Q: What does r2SCAN give for HfSnO3 [R3m]?
A: The calculated band gap E_g is 3.2 eV.

Task: estimate the HSE06 result for a (112̄0) slab of AlGaAs₂ [P3m1] (10.0 Å slab).
Answer: calculated band gap E_g 2.0 eV

Task: estimate the GW (G0W0 from PBE) result for 2H-SiC [P6₃mc] (shear strain of +2.25% between the [0001] and [112̄0] directions).
Answer: calculated band gap E_g 3.1 eV
When unstrained SiC (2H, P63mc) is measured, the band gap is 3.2 eV.

Q: What does HSE06 give for PaLiN₂ [I4₁/amd]?
A: The calculated band gap E_g is 3.0 eV.

Q: What does r2SCAN give for SrLu2GeO6 [P21]?
A: The calculated band gap E_g is 5.0 eV.

Task: estimate the HSE06 result for Cu3NbS4 [Fmm2].
Answer: calculated band gap E_g 2.3 eV

Task: estimate the HSE06 result for Mg₃I₂Cl₄ [C2/m].
Answer: calculated band gap E_g 5.5 eV

Q: What does r2SCAN give for Sn₃Ca₅ [P6₃/mcm]?
A: The calculated band gap E_g is 0.0 eV.

Q: What does r2SCAN give for GeO2 [Cmc21]?
A: The calculated band gap E_g is 4.6 eV.
In experiments on GeO2 (rutile, P42/mnm), the band gap is 4.6 eV (single crystal, spectroscopic ellipsometry).

Task: estimate the r2SCAN+rVV10 result for Sr2CoNbO6 [Fm-3m].
Answer: calculated band gap E_g 1.6 eV

Q: What does DD-RSH-CAM with spin-orbit coupling give for InSbO₃ [R3m]?
A: The calculated band gap E_g is 5.4 eV.

Task: estimate the r2SCAN result for TiHf₂CN₂ [P3̄m1].
Answer: calculated band gap E_g 0.0 eV